{"compound": "rhombohedral Sb2Te3", "space_group": "R-3m", "method": "PBE+D3", "longitudinal speed of sound [km/s]": 3.33, "transverse speed of sound [km/s]": 1.96, "Debye temperature [K]": 196, "experimental value": "longitudinal speed of sound = 2900 m/s (bulk reference value), transverse speed of sound = 1.75 km/s (polycrystal, 300 K, resonant ultrasound), Debye temperature = 160 K (trigonal, 80 K)"}
{"compound": "cyclohexasulfur (sulfur)", "method": "r²SCAN+rVV10", "longitudinal speed of sound [km/s]": 3.38, "transverse speed of sound [km/s]": 2.02, "Debye temperature [K]": 226, "experimental value": "S (Fddd): Debye temperature = 165 K (for 0 to 10 K)"}